Experiments find that CuTi2S4 (Fd-3m, 295 K) has a resistivity of 400 μΩ cm.